How well do first-principles methods describe BN (F-43m)?

C11
- calculated, PBEsol: 792.4 GPa
- calculated, B3LYP: 826 GPa
- calculated, HSE06: 841 GPa
- calculated, PET-OMAD-S (machine-learned potential): 707.3 GPa
- calculated, SevenNet-0 (machine-learned potential): 585.8 GPa
- calculated, optB86b-vdW: 780 GPa
- calculated, PBE: 779.7 GPa
- calculated, MACE-MPA-0 (machine-learned potential): 682 GPa
- calculated, rVV10: 770 GPa
- calculated, r²SCAN: 824 GPa
- calculated, PET-OMAD-S+D3(BJ) (machine-learned potential): 717.8 GPa
- calculated, PBE0: 841 GPa
- calculated, revTPSS: 781 GPa
- calculated, LDA: 820.6 GPa
- lab: 820 GPa

Band gap
- calculated, HSE06: 5.81 eV
- calculated, PBEsol: 4.29 eV
- calculated, MS2: 4.96 eV
- calculated, GW (G0W0@r²SCAN): 6.60 eV
- calculated, LDA: 4.39 eV
- calculated, optB88-vdW: 4.69 eV
- calculated, GW (G0W0@PBE): 6.05 eV
- calculated, PBE: 4.47 eV
- calculated, mBJ: 5.80 eV
- calculated, PBE+D3: 4.47 eV
- calculated, GW (G0W0@PBEsol): 6.05 eV
- calculated, G0W0@r²SCAN: 6.61 eV
- calculated, MGGAC: 5.44 eV
- calculated, r²SCAN: 4.98 eV
- lab: 6.4 eV (zincblende, 300 K, indirect)
- lab: 6.0 eV (cubic, uncertainty 0.5 eV, X-ray emission spectra)
- lab: 6.2 eV (zincblende, 298 K)

Heat capacity at 300 K
- calculated, r²SCAN: 15.96 J/(K mol BN)
- calculated, PBEsol: 16.22 J/(K mol BN)
- calculated, r²SCAN, quasi-harmonic to first order, at constant pressure, with the electrons' part, if any: 16.2 J/(K mol BN)
- calculated, PBE: 16.56 J/(K mol BN)
- calculated, PET-OMAD-S (machine-learned potential): 17.08 J/(K mol BN)
- calculated, LDA: 15.74 J/(K mol BN)
- lab: 14.9 J/(mol K) (heat capacity, cubic, 300 K)
- lab: 16.03 J/(mol K) (heat capacity, c-BN (zincblende), 300 K)

C44
- calculated, vdW-DF2: 408 GPa
- calculated, PET-OMAD-S (machine-learned potential): 403.3 GPa
- calculated, r²SCAN: 467 GPa
- calculated, LDA: 474.7 GPa
- calculated, vdW-DF-cx: 447 GPa
- calculated, revTPSS: 449 GPa
- calculated, HSEsol: 491 GPa
- calculated, PET-MAD-S 1.6 (machine-learned potential): 451.5 GPa
- calculated, PBEsol: 457.4 GPa
- calculated, PBE: 443.9 GPa
- calculated, PBE0: 482 GPa
- calculated, PET-OMat-S+D3(BJ) (machine-learned potential): 428.3 GPa
- calculated, HSE06: 482 GPa
- calculated, vdW-DF3-opt2: 450 GPa
- lab: 480 GPa

Bulk modulus
- calculated, PET-OMAD-S+D3(BJ) (machine-learned potential): 371.9 GPa
- calculated, r²SCANh: 401 GPa
- calculated, PBE0: 404 GPa
- calculated, r²SCAN+rVV10: 395 GPa
- calculated, PBE+D3: 379.5 GPa
- calculated, RPBE: 359 GPa
- calculated, r²SCAN: 392 GPa
- calculated, PET-OMat, Reuss's bound at 300 K, on a structure that the potential relaxed and DFT didn't: 356 GPa
- calculated, revPBE: 362 GPa
- calculated, LDA: 401 GPa
- calculated, PBEsol: 386 GPa
- calculated, HSE06: 404 GPa
- calculated, MS2: 397 GPa
- calculated, PBE: 372 GPa
- lab: 400 GPa (zinc blende, Brillouin scattering)
- lab: 377 GPa (c-BN)
- lab: 369 GPa (cubic)
- lab: 398.6 GPa (c-BN)

TO phonon
- calculated, MS2: 1085 cm⁻¹
- calculated, r²SCAN+D3: 1053 cm⁻¹
- calculated, vdW-DF3-opt2: 1035 cm⁻¹
- calculated, PBE0: 1082 cm⁻¹
- calculated, LAK: 1048 cm⁻¹
- calculated, r²SCAN: 1044 cm⁻¹
- calculated, HSE06: 1082 cm⁻¹
- calculated, r²SCANh: 1061 cm⁻¹
- calculated, rVV10: 1001 cm⁻¹
- calculated, PBE: 1027 cm⁻¹
- calculated, RPBE: 1012 cm⁻¹
- calculated, revTPSS: 1024 cm⁻¹
- calculated, PBEsol: 1047 cm⁻¹
- calculated, LDA: 1068 cm⁻¹
- lab: 1055 cm⁻¹ (cubic, polycrystal, Raman scattering)
- lab: 32 THz, or 1070 cm⁻¹ (zincblende, IR absorption)

Cohesive energy
- calculated, AFQMC on cohesion (with the RPA's size correction): 6.79 eV/atom
- calculated, AFQMC: 6.784 eV/atom
- calculated, the RPA on formation and cohesion (on r²SCAN's orbitals): 6.49 eV/atom
- calculated, diffusion Monte Carlo on cohesion (with LDA's fixed nodes): 6.83 eV/atom
- calculated, r²SCAN: 6.81 eV/atom
- calculated, the RPA on formation and cohesion (on PBEsol's orbitals): 6.43 eV/atom
- calculated, PBE: 6.94 eV/atom
- calculated, r²SCAN+rVV10: 6.94 eV/atom
- lab: 309 kcal/mol, or 6.7 eV per atom (cubic, four-coordinate structure)

Thermal expansion at 300 K
- calculated, r²SCAN: 1.8 10⁻⁶/K
- calculated, r²SCAN, quasi-harmonic to first order: 1.8 10⁻⁶/K
- calculated, LDA: 1.523 10⁻⁶/K
- calculated, PBEsol: 1.626 10⁻⁶/K
- calculated, PET-OMAD-S (machine-learned potential): 1.795 10⁻⁶/K
- calculated, PBE: 1.794 10⁻⁶/K
- lab: 3.5 10⁻⁶/K (cubic)
- lab: 3.4 10⁻⁶/K (cubic, ceramic, 298 to 773 K)
- lab: 1.15 10⁻⁶/K (300 K, handbook value)

Volume
- calculated, PET-OMat-S (machine-learned potential): 5.944 Å³/atom
- calculated, LDA: 5.75 Å³/atom
- calculated, r²SCAN-L: 5.92 Å³/atom
- calculated, PBEsol: 5.868 Å³/atom
- calculated, PBE+D4: 5.87 Å³/atom
- calculated, r²SCAN+D3(BJ)-ATM: 5.854 Å³/atom
- calculated, r²SCAN+D3: 5.84 Å³/atom
- calculated, SevenNet-0+D3(BJ) (machine-learned potential): 5.838 Å³/atom
- calculated, CHGNet 0.3.0 (machine-learned potential): 5.941 Å³/atom
- calculated, AFQMC on the volume (with the RPA's size correction and r²SCAN's curve): 5.86 Å³/atom
- calculated, PBE: 5.951 Å³/atom
- calculated, PBE0: 5.82 Å³/atom
- calculated, SCAN+rVV10: 5.854 Å³/atom
- calculated, r²SCAN: 5.88 Å³/atom
- lab: 5.91 Å³/atom (diffraction)

Density
- calculated, r²SCAN+rVV10: 3.51 g/cm³
- calculated, HSEsol: 3.58 g/cm³
- calculated, PBE: 3.461 g/cm³
- calculated, HSE06+D3: 3.59 g/cm³
- calculated, r²SCAN+D4: 3.52 g/cm³
- calculated, vdW-DF-cx: 3.48 g/cm³
- calculated, rev-vdW-DF2: 3.474 g/cm³
- calculated, LDA: 3.579 g/cm³
- calculated, HSE06: 3.54 g/cm³
- calculated, r²SCAN: 3.5 g/cm³
- calculated, r²SCANh: 3.53 g/cm³
- calculated, PBEsol: 3.511 g/cm³
- lab: 3.43 g/cm³ (cubic (cBN), 293 K)
- lab: 3.48 g/cm³ (cubic, theoretical full density)
- lab: 3.49 g/cm³ (cubic, polycrystal, compact pressed at 2440 C, no residual graphitic BN, water immersion)
- lab: 3.487 g/cm³ (c-BN, 298 K)